Calculated properties

Compound  Space group  Case  Theory  Remark  Result  experiment
PtSnO₂  R3̄m  -  DFT-LDA  -  mean density of states in a window of roughly ±0.2 eV centred on E_F 0.481 states/eV per atom; average Fermi velocity 3.920 10⁵ m/s  -
HgS  Pnma  -  r2SCAN+rVV10  -  theoretical density 7.93 g/cm3; E_compound − E_competing phases 25 meV atom⁻¹; cohesive energy of the solid 2.13 eV atom⁻¹  HgS (cinnabar, P3121): density 8.2 g/cm³; HgS (phase not stated): cohesive energy 398.3 kJ/mol, or 2.064 eV per atom (enthalpy of atomisation at 298 K)
CdMnTe₂  Cm  -1.5% strain applied along the [100] axis  DFT (PBE)  -  largest atomic spin magnetic moment 4.654 Bohr magnetons; total energy per atom referenced to zero strain 0.844 meV atom⁻¹; σ_uniaxial (tensile > 0) -0.534 GPa  -
MgAg  R3̄m  -  PBE+D4  -  mean density of states in a window of roughly ±0.4 eV centred on E_F 0.275 states/eV per atom  -
Hf₂Al  I4/mcm  -  DFT (PBE)  -  cell volume per atom 20.4 A^3/atom  -
rhombohedral germanium monotelluride  -  (0001) plane strained biaxially by -2%  DFT (PBEsol)  -  cell volume per atom 25.6 A^3/atom  unstrained GeTe (Fm-3m): volume 27.27 Å³/atom (diffraction)
fluorite CdF2  Fm-3m  -  MS2  -  calculated electronic band gap 3.32 eV  band gap 8.0 eV (approximate value)
TiNbC2  P-3m1  -  DFT (PBEsol)  without LO-TO splitting  highest Γ-point phonon frequency 661 cm-1  -
WTiMo2Te8  Pmm2  -1.5% uniaxial strain along [100]  r2SCAN meta-GGA  -  calculated electronic band gap 0.00 eV  -
rutile zinc difluoride  -  at 3 GPa  DFT (PBEsol)  -  calculated electronic band gap 3.39 eV  ZnF2 (P42/mnm) at ambient pressure: band gap 7.0 eV
wurtzite aluminum nitride  P6₃mc  -  revTPSS  without LO-TO splitting  highest Γ-point phonon frequency 716 cm-1  AlN (F-43m): highest zone-centre phonon 646 cm⁻¹ (film, infrared spectroscopic ellipsometry)
TaNbN₂  P6̄m2  -  r2SCAN meta-GGA  -  bulk modulus B 346 GPa  -
CdZrF6  Fm-3m  -  r2SCAN meta-GGA  without LO-TO splitting  highest Γ-point phonon frequency 645 cm-1  -
gamma-TiAl  P4/mmm  -  PET-OMAD-S (machine-learned potential)  -  cell volume per atom 15.8 A^3/atom  -
KSrSb  F-43m  -  r2SCAN meta-GGA  -  cell volume per atom 42.7 A^3/atom  -
WMoSe₄  P6̄m2  bismuth substitutional on tungsten (BiW), +2.4% biaxial strain in the (0001) plane, 1/4 doping  DFT-LDA  doubtful: it includes the strain energy of another functional's geometry  substitution energy E_sub 4.47 eV  -
Yb₄Ir₇Sb₆  Im3̄m  -  DFT (PBE)  -  magnetic moment per atom 0.04 Bohr magnetons per atom  -
TmCo₃B₂  P6/mmm  -  r2SCAN meta-GGA  -  E_f -0.46 eV atom⁻¹  -
lanthanum sulfide chloride  Pnma  -  HSE06 hybrid DFT  -  calculated smallest valence-to-conduction band separation at the same k-point 4.00 eV  -
magnesium aluminum oxide spinel  -  -1% strain applied along the [001] axis  PET-OMAD-S (machine-learned potential)  -  total energy per atom referenced to zero strain 0.471 meV atom⁻¹; σ_uniaxial (tensile > 0) -1.542 GPa  -
Ta2VO6(AsO4)  Cm  -  r2SCAN meta-GGA  -  E_f -2.53 eV atom⁻¹  -
2H-NbSe2  P63/mmc  sheet, 3 layers  DFT-LDA  -  cleaving energy 0.38 J/m2  -
ZnAl₂  P3̄m1  -  PBEsol with the coupling to phonons  -  electronic specific heat coefficient γ 3.77 mJ/(mol K²)  -
Cs₂Ag₂SnTe₄  P4₂/mcm  -  DFT (PBE)  -  theoretical density 5.04 g/cm3; E_compound − E_competing phases 31 meV atom⁻¹; cohesive energy of the solid 2.65 eV atom⁻¹  -
half-Heusler TiPdGe  -  -  DFT (PBEsol)  -  cell volume per atom 17.0 A^3/atom  TiPdGe (P-62m): volume 15.52 Å³/atom (293 K, diffraction)
hcp elemental silver  P6₃/mmc  at 4.5 GPa  r2SCAN meta-GGA  -  phonon-limited in-plane resistivity ρ_ab at room temperature 1.675 uOhm cm; ρ_ph(300 K) along c 1.677 uOhm cm; λ_e-ph 0.132; electronic mean free path at room temperature 51.55 nm  Ag (Fm-3m) at ambient pressure: resistivity 1.59 μΩ cm (bulk), electron–phonon coupling constant 0.1 (point-contact (transport-like) lambda, free-electron model, point-contact spectroscopy); Ag (fcc, Fm-3m) at ambient pressure: resistivity 1.62 μΩ cm (293 K)
Dy3Mg13  Im-3m  -  DFT (PBE)  4f moments left out  magnetic moment per atom 0.00 Bohr magnetons per atom  -
Ca₃Lu₂Ge₃O₁₂ garnet  -  -  r2SCANh  -  cell volume per atom 12.8 A^3/atom  -
K₂CoP₂  Cmcm  -  r2SCAN meta-GGA  the magnetic order is undecided  magnetic moment per atom 0.20 Bohr magnetons per atom  -
LiCaSb  P6₃mc  -  r2SCAN meta-GGA  -  E_f -1.08 eV atom⁻¹  -
Li₂RhSi  F4̄3m  -  PBEsol with the coupling to phonons  -  electronic specific heat coefficient γ 5.06 mJ/(mol K²)  -
CdHgSTe (112̄0)  R3m  t_film = 8.7 Å  DFT-LDA  doubtful: it includes the strain energy of another functional's geometry  specific surface energy 0.27 J/m2  -